Experimental results

compound	cell volume V (lab-measured) [Å³]
C7H5LaO7S (P-1, 42 atoms per cell, 293 K, diffraction)	470